{"formula": "LuPdSb", "sg": "#216", "case": "cell parameters taken from LuNiSb", "xc": "DFT (LDA)", "min. optical phonon freq. at Γ (imag. as negative) [cm-1]": 182.8}
{"formula": "Ga4P2AsSb", "sg": "R3m", "xc": "GFN1-xTB (tight binding)", "min. optical phonon freq. at Γ (imag. as negative) [cm-1]": 21.09}
{"formula": "CaMg2Sb2", "sg": "P-3m1", "xc": "DFT-PBEsol", "min. optical phonon freq. at Γ (imag. as negative) [cm-1]": 77.34, "orientation-averaged phonon thermal conductivity at 300 K [W/(m·K)]": 4.912, "κ_L perpendicular to c at 300 K [W/(m·K)]": 4.918, "lattice thermal conductivity κ_L along c at 300 K [W/(m·K)]": 4.899, "average lattice thermal conductivity of the isotopically pure crystal at 300 K [W/(m·K)]": 4.966, "observed": "thermal conductivity 4.55 W/(m K) (polycrystal, 295 K, laser flash)"}
{"formula": "Pt2CuAl", "sg": "I-4m2", "xc": "DFT-r2SCAN", "min. optical phonon freq. at Γ (imag. as negative) [cm-1]": 113.0}
{"formula": "2H-CuScO2", "sg": "#194", "xc": "DFT-PBEsol", "min. optical phonon freq. at Γ (imag. as negative) [cm-1]": 51.80, "orientation-averaged phonon thermal conductivity at 300 K [W/(m·K)]": 16.18, "κ_L perpendicular to c at 300 K [W/(m·K)]": 14.30, "lattice thermal conductivity κ_L along c at 300 K [W/(m·K)]": 19.94, "average lattice thermal conductivity of the isotopically pure crystal at 300 K [W/(m·K)]": 16.43}
{"formula": "HfZrCN", "sg": "#123", "xc": "DFT-PBE", "min. optical phonon freq. at Γ (imag. as negative) [cm-1]": 180.7}
{"formula": "CsNS", "sg": "#38", "xc": "DFT (LDA)", "min. optical phonon freq. at Γ (imag. as negative) [cm-1]": 112.7}
{"formula": "GaAl2SbAs2", "sg": "#119", "xc": "DFT-PBE", "min. optical phonon freq. at Γ (imag. as negative) [cm-1]": 72.41}
{"formula": "TaWMoAl", "sg": "F-43m", "xc": "DFT-PBEsol", "min. optical phonon freq. at Γ (imag. as negative) [cm-1]": 104.9}
{"formula": "Cu2O", "sg": "#224", "case": "+0.5% equibiaxial strain in (001)", "xc": "DFT-PBEsol", "min. optical phonon freq. at Γ (imag. as negative) [cm-1]": 64.33}
{"formula": "Ta2NbCN2", "sg": "#156", "xc": "PET-OMat-S (machine-learned potential)", "min. optical phonon freq. at Γ (imag. as negative) [cm-1]": 109.4}
{"formula": "BaLi5", "sg": "#191", "xc": "DFT (LDA)", "min. optical phonon freq. at Γ (imag. as negative) [cm-1]": 70.78}
{"formula": "NbIrCo2", "sg": "#123", "xc": "DFT-PBE", "min. optical phonon freq. at Γ (imag. as negative) [cm-1]": 144.1}
{"formula": "LiNbO2", "sg": "P63/mmc", "case": "-0.75% biaxial strain in the (0001) plane", "xc": "DFT-PBEsol", "min. optical phonon freq. at Γ (imag. as negative) [cm-1]": 72.24, "orientation-averaged phonon thermal conductivity at 300 K [W/(m·K)]": 26.47, "κ_L perpendicular to c at 300 K [W/(m·K)]": 36.99, "lattice thermal conductivity κ_L along c at 300 K [W/(m·K)]": 5.416, "average lattice thermal conductivity of the isotopically pure crystal at 300 K [W/(m·K)]": 26.95}
{"formula": "HfZrC2", "sg": "R-3m", "xc": "MACE-MPA-0 (machine-learned potential)", "min. optical phonon freq. at Γ (imag. as negative) [cm-1]": 151.9}
{"formula": "WVN2", "sg": "P-6m2", "xc": "MACE-MPA-0 (machine-learned potential)", "min. optical phonon freq. at Γ (imag. as negative) [cm-1]": 148.0}
{"formula": "InScN2", "sg": "#115", "xc": "revPBE", "min. optical phonon freq. at Γ (imag. as negative) [cm-1]": 156.5}
{"formula": "KInSe2", "sg": "#140", "xc": "PET-OMAD-S (machine-learned potential)", "min. optical phonon freq. at Γ (imag. as negative) [cm-1]": 62.32, "orientation-averaged phonon thermal conductivity at 300 K [W/(m·K)]": 1.651, "κ_L perpendicular to c at 300 K [W/(m·K)]": 0.828, "lattice thermal conductivity κ_L along c at 300 K [W/(m·K)]": 3.298, "average lattice thermal conductivity of the isotopically pure crystal at 300 K [W/(m·K)]": 1.667}
{"formula": "CdI2-type PtSe2", "case": "biaxially strained by +2.4% in the (0001) plane, cell otherwise fixed", "xc": "PBE+D3(BJ)", "min. optical phonon freq. at Γ (imag. as negative) [cm-1]": 151.9}
{"formula": "Be3CdS2Te2", "sg": "#160", "xc": "MACE-MPA-0 (machine-learned potential)", "min. optical phonon freq. at Γ (imag. as negative) [cm-1]": 44.60}
{"formula": "AgCuAl", "sg": "#156", "xc": "EAM (force field)", "min. optical phonon freq. at Γ (imag. as negative) [cm-1]": 77.65}
{"formula": "PtAgCu2", "sg": "#119", "xc": "DFT-PBEsol", "min. optical phonon freq. at Γ (imag. as negative) [cm-1]": 134.5, "300 K lattice-scattering resistivity in the basal plane [μΩ cm]": 3.384, "phonon-induced electrical resistivity in the c direction at 300 K [μΩ cm]": 3.365, "λ": 0.128, "mean free path of electrons at 300 K [nm]": 29.27}
{"formula": "TaHfC2", "sg": "#123", "xc": "DFT-r2SCAN", "min. optical phonon freq. at Γ (imag. as negative) [cm-1]": 159.8, "300 K lattice-scattering resistivity in the basal plane [μΩ cm]": 19.95, "phonon-induced electrical resistivity in the c direction at 300 K [μΩ cm]": 14.55, "λ": 0.652, "mean free path of electrons at 300 K [nm]": 6.087}
{"formula": "VNbCS", "sg": "R3m", "xc": "DFT-r2SCAN", "min. optical phonon freq. at Γ (imag. as negative) [cm-1]": 199.9}
{"formula": "Rb2PtC2", "sg": "P-3m1", "case": "on the lattice of Cs2PtC2", "xc": "DFT-PBE", "min. optical phonon freq. at Γ (imag. as negative) [cm-1]": 29.02}
{"formula": "zincblende InP", "sg": "#216", "case": "+2% equibiaxial strain in (111)", "xc": "DFT-PBEsol", "min. optical phonon freq. at Γ (imag. as negative) [cm-1]": 281.5, "orientation-averaged phonon thermal conductivity at 300 K [W/(m·K)]": 59.06, "κ_L perpendicular to c at 300 K [W/(m·K)]": 58.38, "lattice thermal conductivity κ_L along c at 300 K [W/(m·K)]": 60.44, "average lattice thermal conductivity of the isotopically pure crystal at 300 K [W/(m·K)]": 59.57, "observed": "unstrained InP (cubic, F-43m): thermal conductivity 68 W/(m K) (300 K); unstrained InP (zincblende, F-43m): thermal conductivity 70 W/(m K) (300 K), thermal conductivity 70 W/(m K) (298 K)"}
{"formula": "NbSiC2", "sg": "#115", "xc": "DFT (LDA)", "min. optical phonon freq. at Γ (imag. as negative) [cm-1]": 193.9}
{"formula": "Nb2ZrCN2", "sg": "#156", "xc": "DFT-PBEsol", "min. optical phonon freq. at Γ (imag. as negative) [cm-1]": 132.0}
{"formula": "TiSiC2", "sg": "#160", "xc": "DFT-PBE", "min. optical phonon freq. at Γ (imag. as negative) [cm-1]": 172.0}
{"formula": "BeZn2S2Se", "sg": "#156", "case": "-1.5% equibiaxial strain in (0001)", "xc": "DFT-PBEsol", "min. optical phonon freq. at Γ (imag. as negative) [cm-1]": 55.10, "orientation-averaged phonon thermal conductivity at 300 K [W/(m·K)]": 13.93, "κ_L perpendicular to c at 300 K [W/(m·K)]": 15.17, "lattice thermal conductivity κ_L along c at 300 K [W/(m·K)]": 11.44, "average lattice thermal conductivity of the isotopically pure crystal at 300 K [W/(m·K)]": 14.48}
{"formula": "wurtzite ZnS", "case": "-1% uniaxial strain parallel to [0001]", "xc": "DFT-PBEsol", "min. optical phonon freq. at Γ (imag. as negative) [cm-1]": 67.30, "orientation-averaged phonon thermal conductivity at 300 K [W/(m·K)]": 41.26, "κ_L perpendicular to c at 300 K [W/(m·K)]": 41.14, "lattice thermal conductivity κ_L along c at 300 K [W/(m·K)]": 41.51, "average lattice thermal conductivity of the isotopically pure crystal at 300 K [W/(m·K)]": 47.32, "observed": "unstrained ZnS (phase not stated): thermal conductivity 0.27 W/(cm K) (300 K, pulse method), thermal conductivity 27 W/(m K) (grade ZnS(m)); unstrained ZnS (wurtzite, P63mc): thermal conductivity 27 W/(m K) (in the basal plane)"}
{"formula": "CaIn2P2", "sg": "#194", "case": "cell parameters taken from SrIn2P2", "xc": "PET-MAD-S 1.6 (machine-learned potential)", "min. optical phonon freq. at Γ (imag. as negative) [cm-1]": 40.12}